Simulation summary

We ran LDA on rhombohedral CaIn₂PbCl₆ [R3] and found that its average high-frequency dielectric constant is 3.836, its zero-frequency electronic refractive index (directional average) is 1.958 and its signed birefringence (n_ε − n_ω) is -0.036.
We ran r2SCAN on cubic Ba₆AmO₈ [Fm-3m] and found that its density of states effective mass for electrons is 4.5 m_e, its effective density of states at the conduction band edge at room temperature is 2.4e+20 cm^-3, its energy distance to the next-lowest conduction band with the same spin orientation is 0.06 eV, its separation between the spin-up and spin-down conduction band minima is 1.03 eV, its hole effective mass m_h* is 3.6 m_e and its hole density-of-states effective mass is 2.1 m_e.
We ran r2SCAN with spin–orbit coupling on hole-type charge carriers in monoclinic AgAuO₂ [P2₁/c] (remark: The undoped crystal's own electrons and holes change the coefficient by 10 μV/K or more up to 10¹⁹ per cm³ at 900 K, and the second set's often at heavier doping and lower temperature too. Those values, of which some even have their sign reversed, hang on the gap, and on giving electrons and holes the same relaxation time. r2SCAN usually makes a gap too narrow. HSE06 gives these bands a gap of 1.85 eV) and found that its S at carrier concentration 1e+18 cm⁻³ and T = 600 K is 663 uV/K, its S at carrier concentration 1e+19 cm⁻³ and T = 600 K is 474 uV/K, its S at carrier concentration 1e+20 cm⁻³ and T = 600 K is 287 uV/K and its S at carrier concentration 1e+21 cm⁻³ and T = 600 K is 148 uV/K.
Experimentally, unstrained SiO2 (C2221) has a volume of 15.08 Å³/atom (diffraction). We ran HSE06 on orthorhombic tridymite (SiO2) [C2221] (-0.5% biaxial strain in the (001) plane) and found that its V/N is 15.3 Å^3/atom.
When FeGa [P6/mmm] is calculated with HISS (remark: doubtful), the lowest ω_opt(Γ) (< 0 if imaginary) is 46.93 cm^-1.
We ran r2SCAN on hexagonal Ti₄Al₃C₆ [P6₃/mmc] and found that its ΔE_f is -0.65 eV/atom.
We ran r2SCAN on orthorhombic AuScSnS₃ [Pnma] and found that its total (electronic + ionic) dielectric constant is 25.2.
We ran r2SCAN on monoclinic Li₂SnS₃ [C2/c] and found that its rate of change of the band gap with pressure is -19.6 meV/GPa, its calculated slope of E_g versus the natural logarithm of volume is 0.89 eV, its calculated logarithmic volume derivative of the minimum direct bandgap is 0.97 eV and its bulk modulus under hydrostatic loading is 45.4 GPa.
When orthorhombic Cs₂Se₅ [P2₁2₁2₁] is calculated with r2SCAN+rVV10, the C11 is 24.4 GPa, the C12 is 8.4 GPa, the C13 is 8.5 GPa, the C22 is 29.9 GPa, the C23 is 7.0 GPa and the C33 is 24.6 GPa.
In the lab, unstrained SiC (6-layer polytype, P63mc) shows a size of the birefringence of 0.043 (at 589 nm, Thibault's sodium-light value). In the lab, unstrained SiC (phase not stated) shows an electronic permittivity of 6.52 (300 K) and a refractive index of 2.67 (at 589 nm). When 10H-SiC [P3m1] (+1% [0001] uniaxial strain) is calculated with r2SCAN, the lowest ω_opt(Γ) (< 0 if imaginary) is 93.41 cm^-1, the average high-frequency dielectric constant is 6.639, the zero-frequency electronic refractive index (directional average) is 2.577 and the signed birefringence (n_ε − n_ω) is 0.059.
We ran HSE03 on a (10-10) surface slab of CoPt₂O₆ (~13 Å thick, indexed on the ordered crystal's axes, outermost O replaced by S) and found that its calculated band-gap energy is 0.00 eV.
When a Hᵢ center in tetragonal GeSi₃ [P-4m2] (growth conditions most conducive to defect formation) is calculated with r2SCAN with HSE06 band edges, the defect formation energy at mid-gap is 2.08 eV.
When tetragonal Mg₃BN₃ [P4/mmm] is calculated with AMSET without the carriers' screening of phonons (r2SCAN's bands fitted to HSE06's, with spin-orbit coupling), the ratio of POP to total scattering rate for electrons in the pristine crystal at T = 900 K is 97 %, the AMSET peak σS² along the most favourable axis divided by σS² along the least favourable axis at equal n-type doping and 900 K is 5.6, the AMSET power factor at 900 K and optimal electron doping along the most favourable axis is 3.5 μW/(cm K²), the electrical conductivity σ calculated with AMSET for 10¹⁹ cm⁻³ electron doping at 900 K is 20 S/cm and the electron mobility at n = 10¹⁹ cm⁻³ and 900 K (AMSET) is 13 cm² V⁻¹ s⁻¹.
We ran r2SCAN on the (001) surface of SrSnSiS4 [P21/m] (ending in Sn over S) and found that its perpendicular relaxation of the outermost tin atoms away from the slab's central plane is -0.73 Å.
As measured, MgO (Fm-3m) has a volume of 9.44 Å³/atom (diffraction). We ran optB88-vdW on tetragonal MgO [P4₂/mnm] and found that its V/N is 12.5 Å^3/atom.
When monoclinic Sc₂(CN₂)₃ [C2/m] is calculated with HSE06, the ε_∞ is 4.82, the index of refraction (n) is 2.19, the birefringence magnitude is 0.808, the below-bandgap Fresnel reflectance is 0.140 and the electronic polarizability is 16.1 Å³ per formula unit.
We ran r2SCAN+U+rVV10 on triclinic CsRbFeBr₄ [P-1] and found that its calculated E_g (direct) is 2.88 eV.
In the lab, Mn5V2O8(OH)4 (C2/m) shows a density of 3.92 g/cm³ (reppiaite, measured specific gravity). We ran r2SCAN+U on reppiaite (Mn₅V₂O₈(OH)₄) and found that its hull distance is 0.0 meV/atom and its calculated density is 3.89 g/cm³.
We ran r2SCAN+rVV10 on monoclinic C₆H₁₄Cl₂MnN₂O₄ [P2₁] and found that its average manganese spin moment with its induced spin polarisation included is 5 μ_B.
When monoclinic C₁₀H₁₅N₃O₂ [P2/c] is calculated with r2SCAN+rVV10, the hull distance is 248 meV/atom, the crystal binding energy relative to isolated atoms is 4.54 eV/atom and the calculated density is 1.40 g/cm³.
When monoclinic LiEuP₄O₁₂ [C2/c] (T = 300 K) is calculated with r2SCAN, the cutoff frequency for 50% of the phonon heat transport in 100 nm grains is 59 cm^-1 and the cutoff frequency for 90% of the phonon heat transport in 100 nm grains is 330 cm^-1.
We ran r2SCAN+rVV10 on a-Al₂O₃-TiO₂-ZrO₂-HfO₂ (molar ratio 17:31.6:29.2:22.2) (remark: a learned potential made the glass) and found that its electronic dielectric constant is 4.34 and its total static dielectric constant is 19.4.
When a Mn_Ge center in chalcopyrite BeGeN₂ (in equilibrium with the host's decomposition products) is calculated with r2SCAN with HSE06 band edges, the formation energy at the VBM for charge state 0 is 1.71 eV, the formation energy at the VBM for charge state -1 is 4.18 eV and the formation energy at the VBM for charge state -2 is 7.44 eV.
We ran r2SCAN with HSE06 band edges on a Liᵢ center in orthorhombic B [Pnnm] and found that its donor level (+/0) above E_v is 2.17 eV and its donor level (+/0) below E_c is 0.04 eV.
When cubic La₄As [Pm-3m] is calculated with SevenNet-0 (machine-learned potential), the ΔE_f is -0.37 eV/atom.
As measured, RhAsS (phase not stated) has a band gap of 1.2 eV. When orthorhombic RhAsS [Pmn2₁] is calculated with HSE06, the calculated band-gap energy is 0.82 eV.
When tetragonal Cu₂SeS [P-4m2] is calculated with r2SCAN, the bulk modulus K is 85 GPa.
When the monoclinic Cu₂ZnSiTeS₃ (010) surface [Cm] (S termination above Cu, from the bulk band edges) is calculated with r2SCAN, the E_vac − E_CBM is 4.19 eV.
We ran r2SCAN on rhombohedral KScO₂ [R-3m] (T = 600 K) and found that its phonon thermal conductivity (κ_ph) is 4.7 W/(m·K), its lattice thermal conductivity without isotope scattering is 4.7 W/(m·K), its phonon thermal conductivity κ_ph in grains of size 100 nm is 3.9 W/(m·K), its lattice contribution to the thermal diffusivity is 1.6 mm²/s, its ρc_v is 2.88 MJ/(m³ K) and its mode-heat-capacity-weighted average anharmonic linewidth as a percentage of frequency is 4.6.
Experimentally, CdTe (P63mc) has a band gap of 1.47 eV (film, UV-Vis absorption). When the (10-10) surface of wurtzite CdTe [P63mc] (4.0 Å film) is calculated with PBE0@PBE, the calculated minimum direct band gap is 3.155 eV.
When Sc2HfTaN4 [P2/m] is calculated with r2SCAN (remark: metallic, and in good metals electrons carry most of the heat), the Pugh's ratio B/G is 1.46, the longitudinal wave velocity is 7.29 km s⁻¹, the shear-wave speed c_s is 4.36 km s⁻¹, the mean sound velocity v_m is 4.82 km s⁻¹, the T_Debye is 643 K and the minimum phonon thermal conductivity is 1.8 W/(m·K).
When tetragonal Zr₄CoGe [P4/mcc] is calculated with r2SCAN with spin–orbit coupling, the magneto-crystalline anisotropy energy density K_MCA is -0.65 MJ/m³ and the magnetocrystalline anisotropy energy is -0.47 meV per magnetic atom.